Computed values

ZnTe (110) with a K overlayer
functional: DFT (r2SCAN)
energy per unit interface area: -2.11 J m⁻²

cooperite (platinous sulfide), (0 0 1) slab, top layer a half-occupied layer of Pt, then S
functional: DFT (r2SCAN)
scalar surface stress ½ Tr f (positive if tensile): -1.8 N/m

rhombohedral barium carbodiimide (R-3m)
functional: DFT (r2SCAN)
ω_max: 2149 cm⁻¹
highest zone-centre LO frequency: 2149 cm⁻¹

monoclinic CoPt5 (C2/m), at 16 GPa
functional: DFT (LDA)
near-Fermi-level density of states (DOS, window half-width ≈ 0.2 eV): 1.371 states/eV per atom
spin polarization around the Fermi energy: -18.47 %
highest spin magnetic moment among all atomic sites: 1.861 μ_B

orthorhombic silicon(IV) oxide (Pna21)
functional: r2SCAN shifted to the HSE06 gap
photon energy at which the direct absorption coefficient reaches 1 μm⁻¹: 9.16 eV
calculated onset–gap separation (E_onset − E_gap): 1.54 eV
photon energy at which the direct absorption coefficient reaches 10 μm⁻¹: 9.56 eV
coefficient of direct absorption for 589 nm light: 0.00 per μm
photovoltaic efficiency limit of a 0.5 μm film from direct optical transitions: 0.0 %

hexagonal ScB2 (10-11) on a cubic HfN (100) substrate
functional: r2SCAN+rVV10
interfacial work of separation: 2.22 J m⁻²
shortest interatomic distance across the interface: 2.38 Å
contact potential difference: 1.63 eV

monoclinic Ru(TeO3)2 (P21/c)
functional: DFT (r2SCAN)
formation enthalpy: -1.06 eV per atom

orthorhombic TlCuHfSe3 (Cmcm)
functional: DFT (r2SCAN)
energy separation ΔE to the next valence band: 0.26 eV

Mg2PtAg (Fm-3m)
functional: DFT (r2SCAN)
lightness in the CIE L*a*b* color space: 85
redness (a*): 13
CIELAB yellow-blue coordinate b*: -1
chroma C*: 13

tetragonal HfTaSn (I4/mmm)
functional: DFT (r2SCAN)
bare Drude plasma energy: 3.73 eV
lowest bare plasma energy over all polarisations: 3.61 eV
ħω of the lowest plasmon: 18.20 eV
opaque-surface solar absorptance α_sol: 45 %
luminous transmittance T_lum for a 10 nm thin film: 25 %
bandwidth of hyperbolic dispersion: 0.00 eV

tetragonal MoO2 (100) on an α-W (110) substrate, fit 2
functional: r2SCAN+rVV10
interfacial work of separation: 3.15 J m⁻²
shortest interatomic distance across the interface: 1.90 Å
contact potential difference: 1.37 eV

tetragonal Ti2RhSn (P4/mmm)
functional: DFT (r2SCAN)
remark: metallic, and in good metals electrons carry most of the heat
bulk-to-shear modulus ratio: 2.76
longitudinal sound velocity v_L: 5.32 km/s
transverse sound velocity: 2.63 km/s
mean sound speed: 2.95 km/s
Debye temperature: 344 K
lower limit of lattice thermal conductivity: 0.90 W/mK

trigonal La2SiBr2 (P-3m1)
functional: GW (G₀W₀@HSE06)
calculated E_g^dir: 0.854 eV

MgTa2N3 (P63/mcm), dilute P solute
functional: DFT (r2SCAN)
N-site substitutional solution enthalpy of P: 1.82 eV
enthalpy of solution of P substituting for N at the solubility limit: 3.56 eV
volume change per P atom substituting for N: 11.7 Å3

tetragonal potassium bromoplatinite (P4/mmm), holes
functional: r2SCAN with spin–orbit coupling
remark: The undoped crystal's own electrons and holes change the coefficient by 10 μV/K or more up to 10¹⁸ per cm³ at 900 K, and the second set's often at heavier doping and lower temperature too. Those values hang on the gap, and on giving electrons and holes the same relaxation time. r2SCAN usually makes a gap too narrow. HSE06 gives these bands a gap of 2.53 eV
peak thermoelectric power factor per relaxation time at 300 K: 8.2 ×10¹⁰ W/(m K² s)
peak thermoelectric power factor per relaxation time at 600 K: 13 ×10¹⁰ W/(m K² s)
peak thermoelectric power factor per relaxation time at 900 K: 12 ×10¹⁰ W/(m K² s)

wurtzite beryllium monoxide, fluorine atom occupying an oxygen lattice site paired with an oxygen vacancy defect
functional: hybrid DFT (HSE06)
remark: F_O–v_O(-2) has rearranged away from the named sites
magnetic moment (q = -2): 1 μ_B

monoclinic Ag2Mn2GeS6 (C2/m)
functional: DFT (r2SCAN)
Θ_CW: -32 K

rhombohedral Ag6ZnGa8 (R-3)
functional: DFT (r2SCAN)
imaginary part of the interband dielectric function at 3 eV: 11
imaginary part of the interband dielectric function at 5 eV: 3.6

scheelite-type strontium molybdate(VI) (I41/a)
functional: the RPA on the volume (on r2SCAN's orbitals)
RPA equilibrium volume: 14.55 Å^3/atom
measured: volume = 14.71 Å³/atom (diffraction)

monoclinic Au6Sn2Ge (C2/m)
functional: DFT (r2SCAN)
resistivity × MFP, worst axis: 16.6 ×10⁻¹⁶ Ω m²

orthorhombic CaPtGe2 (Cmcm)
functional: DFT (r2SCAN)
compression modulus: 98 GPa

anatase titanium(IV) oxide (I41/amd), hydrogen interstitial paired with the hydrogen interstitial
functional: hybrid DFT (HSE06)
binding energy E_b for H_i⁺ + H_i⁺ ⇌ (H_i–H_i)²⁺ (positive if bound): 0.00 eV

monoclinic Ac3MnGa2O9 (C2/m)
functional: r2SCAN+U
site-averaged Mn spin moment (incl. induced contributions): 4 μ_B

tetragonal PrBi2O4Br (P4/mmm)
functional: DFT (r2SCAN)
bulk-to-shear modulus ratio: 1.92
longitudinal sound velocity v_L: 3.84 km/s
transverse sound velocity: 2.13 km/s
mean sound speed: 2.37 km/s
Debye temperature: 268 K
lower limit of lattice thermal conductivity: 0.65 W/mK

orthorhombic Sr2Pd2Cu (Immm)
functional: DFT (r2SCAN)
compression modulus: 60 GPa

orthorhombic CdBe2Se3 (Fdd2), aluminum atom occupying a beryllium lattice site, site 8a at 0 0 0.5, in the growth that favours it most
functional: r2SCAN with HSE06 band edges
defect formation energy at the valence band maximum (q = +1): -1.56 eV
defect formation energy at the valence band maximum (q = -1): 4.36 eV

monoclinic Y2Mo3Si4 (P21/c), inner-shell 2p3/2 electrons of Si atoms
functional: hybrid DFT (HSE06)
core-electron binding energy (CEBE) measured from the Fermi level: 98.95 eV

rhombohedral MgPd4O8 (R-3m)
functional: r2SCAN+rVV10
remark: doubtful: the cells may differ in a second way, such as a distortion that only some of them made, so their differences needn't come from the stated change
near-Fermi-level density of states (DOS, window half-width ≈ 0.4 eV): 0.620 states/eV per atom

rhombohedral cadmium carbodiimide (R-3m), oxygen atom occupying a nitrogen lattice site
functional: r2SCAN with HSE06 band edges
unpaired-spin count for q = +1: 0.00
unpaired-spin count for q = 0: 1
unpaired-spin count for q = -1: 0.00

TiTaPt2 (Cmmm)
functional: DFT (r2SCAN)
magnitude of e²qQ/h at the Ta site: 598 MHz
highest NQR transition frequency for Ta: 128 MHz

tetragonal La2CdO2S2 (P42/nmc)
functional: DFT (r2SCAN)
magnitude of e²qQ/h at the S site: 11.9 MHz
highest NQR transition frequency for S: 6.36 MHz

schiavinatoite (NbBO4), holes
functional: HSE06 with spin–orbit coupling
absolute Seebeck coefficient S(T = 900 K) at doping level N = 1e+18 cm⁻³: 769 μV K⁻¹
absolute Seebeck coefficient S(T = 900 K) at doping level N = 1e+19 cm⁻³: 571 μV K⁻¹
absolute Seebeck coefficient S(T = 900 K) at doping level N = 1e+20 cm⁻³: 374 μV K⁻¹
absolute Seebeck coefficient S(T = 900 K) at doping level N = 1e+21 cm⁻³: 190 μV K⁻¹